Compound; Space group; Case; Functional; Remark; Result
Ga5O8Zn; F-43m; -; r²SCAN; -; V/N 11 Å^3/atom
BiSb2Sc3; Immm; -; a learned potential; -; energy difference E(lowest other structure found) − E(crystal) with both relaxed by an ML potential instead of DFT -5 meV/atom
Co3Cu4; I4mm; (100) surface, 3.7 Å film; GGA-PBEsol; -; total magnetic moment per atom 0.8 Bohr magnetons per atom
InSe3Y; P3m1; evaluated at temperature T = 300 K; r2SCAN+rVV10; -; "κ_L 5.7 W m⁻¹ K⁻¹; isotopically pure lattice thermal conductivity 5.8 W m⁻¹ K⁻¹; lattice thermal conductivity at a grain size of 100 nm 3.7 W m⁻¹ K⁻¹; phononic thermal diffusivity 4.2 mm²/s; isochoric heat capacity Cv 1.38 MJ/(m³ K); anharmonic phonon linewidth as a percentage of phonon frequency (weighted by heat capacity) 1.3"
B3K2O8Sb; P2_1/c; -; r2SCAN shifted to the HSE06 gap; -; "threshold energy for direct absorption of 1 per micrometer 6.11 eV; calculated onset energy in excess of the band gap E_g 0.32 eV; threshold energy for direct absorption of 10 per micrometer 6.68 eV; direct absorption coefficient at 589 nm 0.00 per μm; photovoltaic efficiency limit of a 0.5 μm film from direct optical transitions 0.0 %"
HfMoSb; I4/mmm; neutral Hf_Mo, 30-atom simulation cell, with respect to the elemental phases; r²SCAN; -; formation energy E_f 0.4 eV
Pd2Zn; Pnma; -; r²SCAN; -; "pressure coefficient of the highest-frequency mode 3.4 cm-1/GPa; −∂ln ν/∂ln V for the topmost phonon mode 2.47; minimum phonon Gruneisen parameter with a low-frequency cutoff of 50 cm-1 1.5; bulk modulus (K) 165 GPa"
Hf2Te(001)/TlInS2(10-10); -; -; r2SCAN+rVV10 with HSE06 band edges; this method failed a lab check: a barrier's change between two metals on one substrate; "electron barrier height -0.25 eV; hole barrier height 1.04 eV"
SiO2(110) [I-42d]/t-ZrO2(001) heterojunction; -; -; r2SCAN+rVV10 with HSE06 band edges; -; "valence band step from the substrate to the film -0.80 eV; conduction band step from the substrate to the film 1.34 eV"
Ga2IrNi2RhTi2; P-4m2; -; r²SCAN; -; "bulk-to-shear modulus ratio 3.39; longitudinal elastic wave velocity (v_l) 5.33 km s⁻¹; shear wave velocity 2.45 km s⁻¹; average sound velocity 2.76 km s⁻¹; T_Debye 345 K; glass limit of κ_lat 1.0 W m⁻¹ K⁻¹"
AsC2Hf4Te; P-6m2; -; r²SCAN; -; "mean Bader effective charge Q_B of Hf 1.79 e; mean Bader effective charge Q_B of C -2.25 e; mean Bader effective charge Q_B of As -1.50 e; mean Bader effective charge Q_B of Te -1.17 e"
AlGa3Ni4; P4/mmm; -; r²SCAN; -; ρλ figure of merit along the worst transport axis 8.17 ×10⁻¹⁶ Ω m²
AlPtSr; P-6m2; -; r²SCAN; -; total magnetic moment per atom 0.0 Bohr magnetons per atom
Fe2O5Sr3; Immm; under an applied pressure of 2 GPa; SevenNet-l3i5 (machine-learned potential); -; lowest optical phonon frequency at Γ (imaginary shown as negative) 65.46 cm^-1
CdHg2ZnTeS3; Cm; -; Stillinger-Weber (force field); -; V/N 26 Å^3/atom
PdAlIrO6; P-31c; -; r²SCAN; -; "modulus of the oxygen nuclear quadrupole coupling e²Qq/h 6.54 MHz; highest ν_NQR(O) 1.79 MHz"
Cd3Ga3Ge2Pt; P-62m; under an applied pressure of 9 GPa; HSEsol; -; calculated bandgap 0.0 eV
AsBr6Li2Tl; R-3; -; evGW0@PBEsol; -; calculated lowest direct bandgap 3.957 eV
F7NaNi2Tl2; I4/mmm; -; r2SCAN+U shifted to the HSE06 gap; -; "ordinary refractive index at 589 nm 1.80; refractive index n in the crystallographic c direction at λ = 589 nm 1.78"
Cu5IrZr6; Cmmm; (010)-oriented surface, 13.6-Å-thick slab; HSE; -; calculated bandgap 0.0 eV
YGeAsO6; P312; -; HSE; -; calculated bandgap 6.1 eV
galena (lead sulfide); Fm-3m; -; G0W0@r2SCAN (with r2SCAN's spin-orbit coupling added); -; "smallest direct bandgap in single-shot GW (G₀W₀) with spin–orbit effects 0.42 eV; calculated difference between the direct and fundamental band gaps (G0W0+SOC) 0.00 eV"
L12 Pt3V; -; +3% axial strain along [001] at fixed cross-section; HISS; -; lowest optical phonon frequency at Γ (imaginary shown as negative) 110.7 cm^-1
AsPZn3; P2_1/m; -; r²SCAN; -; conduction-band effective mass 0.19 m0
TiS3(001)/Cu2CdSiTe4(110) heterojunction; -; -; r2SCAN+rVV10 with HSE06 band edges; -; "valence band step from the substrate to the film -0.597 eV; conduction band step from the substrate to the film -0.650 eV"
Ce2Cs2Se6Sn; C2/m; -; r2SCAN+rVV10; -; "Ce–Se nearest-neighbor distance 2.86 Å; Sn–Se nearest-neighbor distance 2.98 Å; Cs–Se nearest-neighbor distance 3.61 Å"
Ba2Br4CaO5Si2; P42_12; -; PBEsol ΔSCF, scaled to measurement; in a strongly distorted host; estimated E_abs (Ce³⁺, lowest 4f→5d) 3.64 eV
Li2FeO2; C2/m; -; r2SCAN+U; -; energy separation to the next valence band of the same spin 0.00 eV
C8H18Cd2Cl4N2O6; P2_1/c; -; r2SCAN+rVV10; -; compression modulus 25 GPa
Mg2P2Zn; P3m1; -; a thermal average over PBEsol's bands (fitted to HSE06's, with spin-orbit coupling); -; hole conductivity effective mass (HSE06 bands) 0.438 m0
rock-salt magnesium oxide; -; Li_Mg-Ga_Mg complex; r²SCAN; -; "binding energy of the complex ((Ga_Mg–Li_Mg)^0 from Ga_Mg^1+ + Li_Mg^1-, energy released on pairing) 0.47 eV; binding energy of the complex ((Ga_Mg–Li_Mg)^2- from Ga_Mg^1- + Li_Mg^1-, energy released on pairing) -0.37 eV"
CsPRa; Pnma; -; r2SCAN+rVV10; -; "energy above hull (E_hull) 0.0 meV/atom; E_coh per atom 2.82 eV/atom; theoretical density 5.38 g/cm³; formation energy per atom including spin-orbit coupling -0.825 eV/atom"